Measured properties

By experiment, one obtains for NiP4O11 (P-1, 64 atoms per cell, diffraction) a cell volume V of 779.2 Å³. Measurements on Ti (bcc, Im-3m, 2 atoms per cell, high-temperature phase, above 885 C) yield a cell volume V of 35.94 Å³. By experiment, one obtains for Ag3SbS3 (R3c, hexagonal axes, 42 atoms per cell, diffraction) a cell volume V of 921.6 Å³. By experiment, one obtains for LaTl (CsCl type, Pm-3m, 2 atoms per cell, 298 K) a cell volume V of 60.33 Å³. Measurements on ScAg4 (I4/m, 10 atoms per cell, diffraction) yield a cell volume V of 175.8 Å³. Measurements on N2H14ZnMo2C6O8S4 (P21, 74 atoms per cell, 93 K, diffraction) yield a cell volume V of 843.2 Å³. Measurements on Mn2Au (I4/mmm, 6 atoms per cell) yield a cell volume V of 94.57 Å³. By experiment, one obtains for ThO2 (Fm-3m, Z = 4, 298 K, X-ray diffraction) a cell volume V of 175.4 Å³. By experiment, one obtains for Li2Ga (Cmcm, 12 atoms per cell, diffraction) a cell volume V of 190 Å³. Measurements on Eu5In2Sb6 (orthorhombic Zintl phase, Pbam, 26 atoms per cell, Pbam setting) yield a cell volume V of 843.7 Å³. Measurements on C12H14BiBr5N2 (P21, Z = 2, 293 K, diffraction) yield a cell volume V of 961.5 Å³. By experiment, one obtains for Ga3Pu (β, R-3m, hexagonal axes, 48 atoms per cell) a cell volume V of 926.5 Å³. Measurements on CZr6I12 (R-3, Z = 3, hexagonal axes) yield a cell volume V of 1824 Å³. By experiment, one obtains for KMgH3 (Pm-3m, 5 atoms per cell, 20 K, low-temperature X-ray powder diffraction) a cell volume V of 64.46 Å³. Measurements on ZnCu2GeTe4 (I-42m, Z = 2, powder X-ray diffraction) yield a cell volume V of 420.9 Å³. Measurements on Mo (bcc, Im-3m, 2 atoms per cell, 298 K) yield a cell volume V of 31.15 Å³. By experiment, one obtains for CaCu3Pt4O12 (Im-3, 40 atoms per cell, diffraction) a cell volume V of 420.1 Å³. By experiment, one obtains for CdNi3C (Pm-3m, Z = 1, powder) a cell volume V of 56.8 Å³. By experiment, one obtains for Cd2Re2O7 (cubic pyrochlore, Fd-3m, 88 atoms per cell, X-ray diffraction) a cell volume V of 1067 Å³. By experiment, one obtains for AgIn2 (tetragonal, I4/mcm, 12 atoms per cell) a cell volume V of 264.4 Å³. Measurements on MnCr2S4 (spinel, Fd-3m, 56 atoms per cell) yield a cell volume V of 1033 Å³. Measurements on CoV2O4 (Fd-3m, 56 atoms per cell, powder XRD) yield a cell volume V of 589.3 Å³. By experiment, one obtains for Dy2H4S3O12 (C2/c, Z = 4, 296 K, diffraction) a cell volume V of 996.2 Å³. By experiment, one obtains for Sm15Ga44Ni52 (P-6m2, Z = 1, diffraction) a cell volume V of 1670 Å³. Measurements on NaInP2O7 (P21/c, Z = 4, 293 K, diffraction) yield a cell volume V of 558.7 Å³. Measurements on Zr4Re2N (Fd-3m, 112 atoms per cell, powder, X-ray diffraction) yield a cell volume V of 1870 Å³. By experiment, one obtains for Ra (Im-3m, 2 atoms per cell, diffraction) a cell volume V of 136.4 Å³. Measurements on Ba2NdMoO6 (P-1, Z = 1, diffraction) yield a cell volume V of 153.6 Å³. By experiment, one obtains for IrMn3 (L12 (AuCu3 type), Pm-3m, Z = 1) a cell volume V of 54.01 Å³. By experiment, one obtains for C4H7O6N3 (P21/c, 80 atoms per cell, 100 K, diffraction) a cell volume V of 804.6 Å³. By experiment, one obtains for TiFe2O5 (Cmcm, Z = 4, diffraction) a cell volume V of 362.1 Å³. By experiment, one obtains for K2Mo6Se6 (Tl2Mo6Se6 type, P63/m, 14 atoms per cell, single crystal, X-ray diffraction) a cell volume V of 318.7 Å³.